Calculated properties

| formula | symmetry | system | functional | remark | result | expt. |
|---|---|---|---|---|---|---|
| SnHg2GeP4 | I-4, tetragonal | constrained to the Hg2SnSiP4 lattice | PET-OMat-S (machine-learned potential) | without LO-TO splitting | ω_max(Γ) 361 1/cm | - |
| TaLa2NaO6 | P21/c, monoclinic | - | hybrid DFT (HSE06) | - | calculated E_gap 5.7 eV | - |
| Cu2LuSi2 (100) | I4/mmm, tetragonal | 5.8 Å thick layer | DFT (r2SCAN) | - | surface energy per unit area 1.8 J/m^2 | - |
| glassy O0.6667Zr0.1667Si0.1667 | - | Ag_i, EF = 0 at the VBM, Ag reference state: fcc crystal, averaged over sites | DFT (r2SCAN) | the same calculation in HSE06 failed its lab check; a learned potential made the glass | defect formation energy E_f in the +2 charge state -1.68 eV; defect formation energy E_f in the +1 charge state -1.63 eV; defect formation energy E_f in the 0 charge state 2.15 eV; defect formation energy E_f in the -1 charge state 5.85 eV | - |
| BaRh6B4 | P6/mmm | - | DFT (r2SCAN) | - | imaginary part of the dielectric constant due to interband transitions at 3 eV 9.5; imaginary part of the dielectric constant due to interband transitions at 5 eV 7.9 | - |
| FeCuBi2O6 | R3, rhombohedral | - | r²SCAN+U | - | density of states effective mass for electrons 1.2 mₑ; conduction-band effective DOS at room temperature 3.1e+19 cm⁻³; energy separation to the next conduction band of the same spin 1.11 eV; absolute energy difference between the majority- and minority-spin conduction band edges 1.77 eV; hole effective mass 1.2 mₑ; hole density-of-states effective mass 5.0 mₑ | - |
| TlBSe3 | Cc | electrons | HSE06 + SOC | - | thermopower S with 1e+18 carriers/cm³ at room temperature -420 uV/K; thermopower S with 1e+19 carriers/cm³ at room temperature -232 uV/K; thermopower S with 1e+20 carriers/cm³ at room temperature -88 uV/K; thermopower S with 1e+21 carriers/cm³ at room temperature -34 uV/K | - |
| Zr3TcHg2 | P4/mmm | - | DFT (r2SCAN) | - | Vzz(Tc) 5.95 ×10²¹ V/m²; η of the EFG at Tc 0.05; Tc NQCC (absolute value) 18.6 MHz; highest NQR transition frequency for Tc 3.09 MHz | - |
| Y4Sb3Te | Pmmm, orthorhombic | - | DFT (r2SCAN) | - | electron–phonon mass-enhancement parameter λ 0.17; partial λ of the lowest three phonon branches relative to λ_tot 10 %; superconducting transition temperature 0.00 K; Tc (anisotropic) 0.00 K; Sommerfeld constant γ including the electron-phonon factor (1 + λ) 5.5 mJ/(K² mol of formula units); spin-summed Fermi-level DOS 0.25 per eV per atom | - |
| FeCoBrCl4 | C2/m, monoclinic | - | r²SCAN+U+rVV10 shifted to the HSE06 gap | - | long-wavelength index of refraction 1.88; high-frequency dielectric constant 3.55; n(589 nm) 2.03; optical anisotropy Δn in the long-wavelength limit 0.113; Δn(589 nm) 0.191; photon energy hν at the 1 per micron onset of direct absorption 2.39 eV | - |
| wurtzite-kesterite ZnAg2SiS4 | - | uniaxially strained by -1.5% along [010] | SCAN0 | - | calculated smallest valence-to-conduction band gap at the same k-point 3.991 eV | unstrained ZnAg2SiS4 (Pc): optical gap = 3.28 eV (at an unstated temperature, by diffuse reflectance spectroscopy) |
| ScK2Cs3F9 | P-3m1, trigonal | - | DFT (r2SCAN) | - | Vzz(K) -0.85 ×10²¹ V/m²; η of the EFG at K 0.00; K NQCC (absolute value) 1.24 MHz; highest NQR transition frequency for K 0.618 MHz; Vzz(Sc) -0.02 ×10²¹ V/m² | - |
| SnMgAsP | I212121, orthorhombic | p-type conduction | HSE06 + SOC | - | maximum power factor divided by relaxation time at room temperature with a Seebeck coefficient magnitude of at least 100 μV/K 9.2 ×10¹⁰ W/(m K² s) | - |
| AgCu2Y2 (061) | Cmmm, orthorhombic | - | r²SCAN+rVV10 | - | surface energy per unit area 1.4 J/m^2 | - |
| Ag3YGa2Se6 | I-4 | - | PET-MAD-S 1.6 (machine-learned potential) | - | Voigt–Reuss–Hill shear modulus 9.89 GPa; Hill-averaged Young's modulus 27.85 GPa; elastic constant C11 60.27 GPa; elastic constant C12 45.51 GPa; elastic constant C13 45.38 GPa; elastic constant C33 59.88 GPa | - |
| barium titanium selenide | P3m1, trigonal | shear strain of +1.5% between the [0001] and [11-20] directions | optB88-vdW | - | strain energy Es 0.548 meV per atom; τ 0.424 GPa | - |